Calculated properties

r2SCAN gives YCr₂Al₂₀ (Fd-3m, #227) an Y magnetic moment of 0.04 Bohr magnetons and a Cr magnetic moment of 1.74 Bohr magnetons.
r2SCAN gives ScRu₆Ga₅ (Immm, #71) a Sc magnetic moment of -0.03 Bohr magnetons.
r2SCAN predicts that LaPaV₂O₈ (I-4, #82) has a Pa magnetic moment of 0.18 Bohr magnetons.
r2SCAN+U predicts that Ba₃Fe₂InO₉ (P-3m1, #164) has a Fe magnetic moment of 3.36 Bohr magnetons.
r2SCAN predicts that MnPd₆As (P4/mmm, #123) has a Mn magnetic moment of 4.23 Bohr magnetons.
r2SCAN predicts that Mo₂NiIr (Pmm2, #25) has a Ni magnetic moment of 0.14 Bohr magnetons.
r2SCAN predicts that BaZnAl (P-6m2, #187) has an Al magnetic moment of 0.05 Bohr magnetons.
r2SCAN gives Sc₈FeGa₂ (C2/m, #12) a Fe magnetic moment of -1.00 Bohr magnetons and a Ga magnetic moment of -0.07 Bohr magnetons.
r2SCAN predicts that MnCoGa (I4mm, #107) has a Mn magnetic moment of 3.54 Bohr magnetons, a Co magnetic moment of 1.58 Bohr magnetons and a Ga magnetic moment of -0.07 Bohr magnetons.
r2SCAN+rVV10 gives EuGd₂Te₄ (P2/m, #10) a Eu magnetic moment of 6.83 Bohr magnetons.
r2SCAN+U+rVV10 gives TlMnTiCl6 (Cc) a Mn magnetic moment of 4.48 Bohr magnetons and a Ti magnetic moment of 0.85 Bohr magnetons.
r2SCAN+U predicts that InCrO₃ (R-3, #148) has a Cr magnetic moment of 2.47 Bohr magnetons. When InCrO3 (Pnma) is measured, the ordered moment is 2.5 μB (for Cr, 1.5 K, neutron powder diffraction).
r2SCAN+U predicts that CrV₂O₅ (Cc, #9) has a Cr magnetic moment of 2.43 Bohr magnetons.
r2SCAN gives Co₃PdPt₁₂ (P4/mmm, #123) a Pd magnetic moment of 0.10 Bohr magnetons.
r2SCAN predicts that U2TiS5 (Pnma) has a U magnetic moment of 2.43 Bohr magnetons and a Ti magnetic moment of 0.42 Bohr magnetons.
r2SCAN+U gives MgCrF₅ (P2₁/c, #14) a Cr magnetic moment of 2.36 Bohr magnetons.